DFT results

Nd(NO₃)₃·6H₂O (P1̄) by r2SCAN+rVV10 -> conduction-band effective mass at 8° from the a axis 13 m_e, electron effective mass at 12° from the normal to the ac plane 34 m_e, electron mass 10° off the c-axis 41 m_e
Am2O2(CO3) (Cmcm) by r2SCAN meta-GGA -> electron effective mass along the c axis 2.9 m_e, electron mass parallel to the b-axis 7.0 m_e, electron effective mass along the a axis 11 m_e
KNa2BO3 (Pmmn) by r2SCAN meta-GGA -> electron mass parallel to the b-axis 0.45 m_e, electron effective mass along the c axis 0.54 m_e, electron effective mass along the a axis 0.59 m_e
O₅Se₂Y₂Zr₂ (I4/mmm) by r2SCAN meta-GGA -> ab-plane effective electron mass 0.54 m_e
C6H12ClNO3 (P21) by r2SCAN+rVV10 -> electron mass parallel to the b-axis 2.9 m_e, me* at 7° from [101̄] 3.7 m_e, me* at 8° from [101] 7.2 m_e
ferrobustamite (Ca₅FeO₁₈Si₆) by r2SCAN+U -> electron effective mass along a direction 9° from the reciprocal axis c* 1.5 m_e, conduction-band effective mass at 3° from the a axis 1.6 m_e, electron effective mass at 4° from the normal to the ac plane 2.2 m_e
MnCO3 (P2/c) by r2SCAN+U -> me* at 20° from [101] 1.0 m_e, electron mass parallel to the b-axis 1.4 m_e, me* at 7° from [101̄] 3.6 m_e
Br₆InLiSr₂ (R3) by r2SCAN+rVV10 -> ab-plane effective electron mass 0.79 m_e, electron effective mass along the c axis 1.8 m_e
BiBrTe (P6₃mc) by r2SCAN+rVV10 -> ab-plane effective electron mass 0.18 m_e, electron effective mass along the c axis 0.84 m_e [observed: BiBrTe (P3m1): electron mass 0.16 m_e (in the basal plane, Shubnikov-de Haas oscillations)]
O₃Rb₃SeV (P2₁/m) by r2SCAN meta-GGA -> electron mass parallel to the b-axis 4.2 m_e, me* at 18° from [101̄] 5.3 m_e, me* along [101] 8.2 m_e
Cl₆Li₂U (P3̄1m) by r2SCAN+U -> ab-plane effective electron mass 15 m_e, electron effective mass along the c axis 12 m_e
V2Se3 (C2/m) by r2SCAN+rVV10 -> electron mass parallel to the b-axis 1.0 m_e, electron effective mass perpendicular to the ab plane 1.9 m_e, electron effective mass along the a axis 25 m_e